DFT results

- Ca2PdPt2 (Immm): DFT-r2SCAN EFG tensor eigenvalue V_zz for Ca -2.41 ×10²¹ V/m², Ca quadrupolar asymmetry parameter η_Q 0.44, absolute value of the nuclear quadrupole coupling constant of calcium 2.38 MHz, max. NQR freq. (Ca) 0.499 MHz, EFG tensor eigenvalue V_zz for Pd 5.96 ×10²¹ V/m², Pd quadrupolar asymmetry parameter η_Q 0.84
- ErCuPb (P6_3mc, #186): DFT-HSE06 ratio of a-axis electrical conductivity to relaxation time at 300 K without doping 140 ×10¹⁸ per Ω m s, ratio of a-axis electrical conductivity to relaxation time at 600 K without doping 140 ×10¹⁸ per Ω m s, ratio of a-axis electrical conductivity to relaxation time at 900 K without doping 140 ×10¹⁸ per Ω m s, intrinsic σ/τ along c at 300 K 52 ×10¹⁸ per Ω m s, intrinsic σ/τ along c at 600 K 53 ×10¹⁸ per Ω m s, intrinsic σ/τ along c at 900 K 54 ×10¹⁸ per Ω m s
- UCu5Sn (P6_3/mmc, #194): DFT-r2SCAN number of 5s electrons per tin atom in filled states 1.4, occupied Sn 5s band center relative to the Fermi level -8.05 eV, number of 5p electrons per tin atom in filled states 3.2, occupied Sn 5p band center relative to the Fermi level -3.28 eV
- wurtzite aluminium nitride, complex formed by Y replacing Al and Sc replacing Al: DFT-r2SCAN binding energy E_b (energy cost of separating the pair) for (Sc_Al-Y_Al)¹⁺ formed from Sc_Al⁰ + Y_Al¹⁺ -0.04 eV, binding energy E_b (energy cost of separating the pair) for (Sc_Al-Y_Al)⁰ formed from Sc_Al⁰ + Y_Al⁰ -0.02 eV
- Pm4N2S3 (C2/m, #12): DFT-r2SCAN (remark: 4f levels left out) E_above_hull 0.0 meV per atom, ρ_calc 5.56 g/cm^3
- Co2Te3O8 (C2/c): r2SCAN+U calculated smallest direct gap 3.23 eV, calculated SOC-corrected band gap 3.22 eV
- tetragonal samarium orthovanadate (I4_1/amd, #141): DFT-r2SCAN (remark: 4f levels left out) pressure derivative of the band gap 8.2 meV/GPa, calculated volume deformation potential of the band gap a_V -1.07 eV, calculated hydrostatic deformation potential of the lowest direct gap (dE/d ln V) -1.07 eV, modulus of hydrostatic compression 132 GPa [lab value: bulk modulus 129 GPa (powder, high-pressure X-ray diffraction in methanol-ethanol-water)]
- MoFe2B (Cmcm, #63): DFT-r2SCAN magnetization M 0.00 μB/atom
- YVMnSi2 (I-4m2, #119): DFT-r2SCAN number of 4d electrons per yttrium atom in filled states 2.2, occupied Y 4d band center relative to the Fermi level -2.67 eV, number of 3d electrons per vanadium atom in filled states 3.9, occupied V 3d band center relative to the Fermi level -1.76 eV, number of 3d electrons per manganese atom in filled states 5.7, occupied Mn 3d band center relative to the Fermi level -2.69 eV
- Co3(C2O4)(SeO3)2 (C2/m, #12): r2SCAN+U Weiss temperature -59 K
- amorphous In10Ge5S85: r2SCAN with HSE06's shift (remark: a learned potential made the glass) refractive index at a wavelength of 1550 nm 2.184
- La2FeIrPd2Sb4 (P4mm), 1 + 1 superlattice: DFT-PBEsol E_f -0.76 eV atom⁻¹
- Ca3Ga2Ge2 (Immm): DFT-r2SCAN calcium 3d density of states at the Fermi energy per eV per calcium atom 0.27, gallium 4s density of states at the Fermi energy per eV per gallium atom 0.041, gallium 4p density of states at the Fermi energy per eV per gallium atom 0.20, germanium 4s density of states at the Fermi energy per eV per germanium atom 0.002, germanium 4p density of states at the Fermi energy per eV per germanium atom 0.15
- La2ZnGa3 (Fmmm, #69): DFT-r2SCAN average Bader charge of La 1.48 e, average Bader charge of Zn -0.53 e, average Bader charge of Ga -0.81 e
- Ag3Zn13 (Amm2, #38): DFT-r2SCAN imaginary part of the dielectric constant due to interband transitions at 3 eV 6.3, imaginary part of the dielectric constant due to interband transitions at 5 eV 2.3
- CoHfF6 (C2/m): r2SCAN+U+rVV10 E_above_hull 100 meV per atom, ρ_calc 5.60 g/cm^3, formation energy with SOC -3.336 eV atom⁻¹
- ordered MgBr0.5I1.5 (Pm, #6), atomically thin sheet, 2-layer: HSEsol calculated energy band gap 4.53 eV
- BeGeAsP (Cc, #9): DFT-r2SCAN pressure derivative of the band gap -18.4 meV/GPa, calculated volume deformation potential of the band gap a_V 1.54 eV, calculated hydrostatic deformation potential of the lowest direct gap (dE/d ln V) 1.95 eV, modulus of hydrostatic compression 83.7 GPa
- MgIn2As2 (P6_3/mmc, #194): DFT-r2SCAN imaginary part of the dielectric constant due to interband transitions at 3 eV 25, imaginary part of the dielectric constant due to interband transitions at 5 eV 12
- Tl3Ce3TiS8 (R-3m, #166): DFT-HSE06 calculated energy band gap 1.30 eV
- SrCaNiF6 (P-31c): r2SCAN+U shear modulus G 24.9 GPa, elastic modulus 66.5 GPa, Poisson's ratio 0.33, ρ_calc 3.62 g/cm^3, modulus of hydrostatic compression 64.3 GPa, Ranganathan–Ostoja-Starzewski anisotropy index 1.4
- ScNi2Ag (P4/mmm), Hf substituting for Sc, 1 in 8: SOGGA density of electronic states g(E) within roughly 0.4 eV on either side of the Fermi level 0.502 states/eV per atom
- Nb2O5 (diniobium pentoxide) (P2_1/m, #11), evaluated at temperature T = 600 K: r2SCAN+rVV10 κ_L along b 5.6 W/(m·K)
- MgBeS2 (Cm, #8): DFT-r2SCAN average Mg vibrational frequency ω_av 274 cm⁻¹, average Be vibrational frequency ω_av 452 cm⁻¹, average S vibrational frequency ω_av 263 cm⁻¹
- CuCOBr (Pmn2_1, #31): HSE06+D3 lowest q = 0 optical phonon frequency ν_opt (minus sign if imaginary) 46.17 cm⁻¹
- SrIrPt (Imma, #74): DFT-r2SCAN magnetization M 0.05 μB/atom
- kyawthuite (bismuth antimonate): DFT-r2SCAN bulk modulus 123 GPa
- Ti2Pd2InSb (I-42d, #122): DFT-HSE06 calculated energy band gap 0.73 eV
- alpha-BeI2 (Ibam), F on I's site, in equilibrium with the phases into which the crystal would decompose: r2SCAN+rVV10 with HSE06 band edges formation energy (E_F = E_g/2) 0.59 eV
- BaSrSb2O4Cl2 (Amm2, #38): DFT-HSE06 lowest q = 0 optical phonon frequency ν_opt (minus sign if imaginary) 82.01 cm⁻¹
- LiScO2 (lithium scandium oxide) (I4_1/amd, #141), temperature: 300: DFT-HSE06 highest principal lattice thermal conductivity at 300 K from the Peierls–Boltzmann equation with the HSE06 hybrid functional 6.11 W/(m·K), κ_L,avg (300 K, isotopically pure, BTE, HSE06) 6.08 W/(m·K), four-phonon scattering fraction for heat-carrying phonons at 300 K (BTE, HSE06) 29.1 %, phonon MFP at 50% of cumulative κ_L at 300 K from the HSE06 Boltzmann transport equation 27.0 nm, κ_L along a at 300 K (HSE06, BTE) 6.11 W/(m·K), κ_lat along the b axis at 300 K from the phonon Boltzmann equation in HSE06 6.11 W/(m·K)
- dmitryivanovite (calcium monoaluminate), evaluated at temperature T = 300 K: DFT-r2SCAN ω at 50% κ_ph accumulation 68 cm⁻¹, ω at 90% κ_ph accumulation 333 cm⁻¹